Calculated properties

We ran r²SCAN on tetragonal ZnPbAs2 (I-42d, #122) (under an applied pressure of 2 GPa) (remark: without LO-TO splitting) and found that its maximum zone-center phonon frequency (no LO-TO splitting) is 248 cm-1.
We ran Stillinger-Weber (force field) on rhombohedral ordered Hg0.2Zn0.8Te (R3m, #160) (under an applied pressure of 1.5 GPa) (remark: without LO-TO splitting) and found that its maximum zone-center phonon frequency (no LO-TO splitting) is 283 cm-1.
We ran rVV10 on orthorhombic sodium tin tribromide (Cmc2_1, #36) (+1.5% biaxial strain in (010), no Poisson relaxation) (remark: without LO-TO splitting) and found that its maximum zone-center phonon frequency (no LO-TO splitting) is 175 cm-1.
When Ga2O3 (corundum, R-3c) is measured, the highest zone-centre phonon is 686.7 cm⁻¹ (film, Raman scattering). When alpha-gallium sesquioxide (R-3c, #167) (-3.6% biaxial strain in (10-10), no Poisson relaxation) is calculated with r²SCAN (remark: without LO-TO splitting), the maximum zone-center phonon frequency (no LO-TO splitting) is 786 cm-1.
We ran PET-OMat-S (machine-learned potential) on trigonal Cr3NbV2N6 (P3m1, #156) (remark: without LO-TO splitting) and found that its maximum zone-center phonon frequency (no LO-TO splitting) is 589 cm-1.
When In3GaAsSb3 (Pm) (on the lattice of In3GaPSb3) is calculated with PET-OMat-S (machine-learned potential) (remark: without LO-TO splitting), the maximum zone-center phonon frequency (no LO-TO splitting) is 205 cm-1.
When monoclinic Cs5H3F2 (C2/m, #12) (-1.2% (001) biaxial strain) is calculated with r²SCAN (remark: without LO-TO splitting), the maximum zone-center phonon frequency (no LO-TO splitting) is 680 cm-1.
We ran HSE06 on tetragonal ordered Mg0.5Hg0.5SnP2 (I-4, #82) (uniaxial strain ∥ [001]: +1.6%) (remark: without LO-TO splitting) and found that its maximum zone-center phonon frequency (no LO-TO splitting) is 366 cm-1.
We ran PET-OMat-S (machine-learned potential) on tetragonal SrMnCoP2 (I-4m2, #119) (remark: without LO-TO splitting) and found that its maximum zone-center phonon frequency (no LO-TO splitting) is 408 cm-1.
When tetragonal HfAsP (P4/nmm, #129) is calculated with SevenNet-l3i5 (machine-learned potential) (remark: without LO-TO splitting), the maximum zone-center phonon frequency (no LO-TO splitting) is 302 cm-1.
We ran GGA-PBEsol on monoclinic ordered Sr0.5Ca0.5AlSiO4F (C2, #5) (-2.25% (010) biaxial strain) (remark: without LO-TO splitting) and found that its maximum zone-center phonon frequency (no LO-TO splitting) is 958 cm-1.
We ran PBEsol+D3 on orthorhombic Cl3F (Cmc2_1, #36) (remark: without LO-TO splitting) and found that its maximum zone-center phonon frequency (no LO-TO splitting) is 516 cm-1.